Calculated properties

1. CuCo2Fe3P6O24 [R3]: HSE calculated minimum direct band gap 1.77 eV
2. HgMo2Te4 [R-3m]: HSE06+D3 calculated minimum direct band gap 1.71 eV, volumetric mass density 8.97 g cm⁻³, energy relative to competing phases 25 meV/atom
3. Bi2Sr5O2 [P4/mmm]: GW (G₀W₀@r²SCAN) calculated minimum direct band gap 1.71 eV, quasi-particle pole strength at the valence band top 0.78, quasiparticle residue at the bottom of the conduction band 0.78, calculated band gap with SOC 1.20 eV, calculated min. direct gap (incl. SOC) 1.20 eV
4. AgSc2PuO8 [C2/m]: HSE calculated minimum direct band gap 2.21 eV
5. cubic gadolinium(III) oxide: HSE calculated minimum direct band gap 5.18 eV, calculated band gap with SOC 5.12 eV; vs observed: band gap = 5.5 eV; Gd2O3 (C2/m): optical gap = 5.1 eV (roughly, at an unstated temperature, by electron energy-loss spectroscopy, on a thinned polycrystal)
6. Np3LaCs2O12 [R-3m]: HSE calculated minimum direct band gap 2.40 eV
7. Li3AmS3 [R-3]: HSE calculated minimum direct band gap 1.92 eV
8. C13H7Cl2N2O2 [P-1]: r²SCAN+rVV10 calculated minimum direct band gap 1.14 eV
9. fergusonite YNbO4 [C2/c]: r²SCAN calculated minimum direct band gap 4.31 eV; vs observed: band gap = 4.1 eV (powder, absorption edge and luminescence excitation)
10. Bi2BeO4 [Fddd]: B3LYP calculated minimum direct band gap 3.26 eV, calculated band gap with SOC 2.81 eV, volumetric mass density 8.26 g cm⁻³, energy relative to competing phases 144 meV/atom
11. Na2O2 (sodium peroxide) [P-62m]: B3LYP calculated minimum direct band gap 4.60 eV
12. NpCs3F7 [Cm]: r²SCAN+U calculated minimum direct band gap 2.76 eV, calculated band gap with SOC 2.63 eV